According to r2SCAN, rhombohedral Ca2YMg9 (R-3m, no. 166) has an interband ε2 (3 eV) of 6.8 and an interband ε2 (5 eV) of 2.1.
According to SOGGA, a (0 1 0)-oriented surface of NiAs-type IrSn (slab thickness = 10.3 Å) has a work function of 4.40 eV.
At the r2SCAN level, ScCo4Ge6 (I-42m) shows a permittivity at 633 nm (ε1) of 17 and a permittivity at 633 nm (ε2) of 19.
According to PBE0, orthorhombic LaAu (Pnma, no. 62) has a lattice constant a of 7.708 Å, a lattice constant b of 4.959 Å and a lattice constant c of 5.837 Å. When it is measured, a = 7.605 Å (single crystal, 295 K, single-crystal X-ray diffraction, on the paper's own axes).
At the r2SCAN+U level, CaCrF6 (Fm-3m) shows an energy above hull of 9 meV/atom and a density of 2.54 g/cm³.
At the r2SCAN level, tetragonal CsNbO3 (P4mm, no. 99) (remark: doubtful) shows a mean electron mass of 0.53 electron masses.
At the HSE06 level, boehmite (AlO(OH)) (Cmc21, no. 36) shows a calculated least direct gap of 7.34 eV and a calculated band gap with spin-orbit coupling of 7.34 eV.
At the r2SCAN+rVV10 level, monoclinic La6CSe5 (C2/m, no. 12) shows a states at the Fermi level per eV per atom of its element (La 5d) of 0.69, a states at the Fermi level per eV per atom of its element (La 4f) of 0.12, a states at the Fermi level per eV per atom of its element (C 2p) of 0.073 and a states at the Fermi level per eV per atom of its element (Se 4p) of 0.058.
At the r2SCAN+rVV10 level, CuGaTeSe (I212121) shows a rms displacement at 298 K (Te, a) of 0.098 Å, a rms displacement at 298 K (Te, b) of 0.101 Å, a rms displacement at 298 K (Te, c) of 0.099 Å, a rms displacement at 298 K (Se, a) of 0.100 Å, a rms displacement at 298 K (Se, b) of 0.100 Å and a rms displacement at 298 K (Se, c) of 0.100 Å.
According to r2SCAN, monoclinic Hf2RuSi2 (C2/m, no. 12) has a unscreened plasma energy of free electrons of 2.75 eV, a least unscreened plasma energy over polarisations of 2.25 eV, a lowest plasmon of 19.57 eV, a sunlight absorbed by an opaque piece of 48 %, a daylight through a 10 nm film of 23 % and a width of hyperbolic range of 0.00 eV.
At the HSE06 level, trigonal Ti3Mo3CN2 (P31m, no. 157) (remark: doubtful: it includes the strain energy of another functional's geometry) shows an energy of formation of -0.80 eV per atom.
At the HSE06 level, MgHfN2 (P3m1) (-1% biaxial strain in the (11-20) plane) shows a lattice constant a of 3.230 Å, a lattice constant c of 5.375 Å, a density of 7.831 g/cm³, a mean distance to the nearest neighbour of 2.056 Å, a shortest distance from Mg to its first shell of neighbours of 1.995 Å and a longest distance from Mg to its first shell of neighbours of 2.147 Å.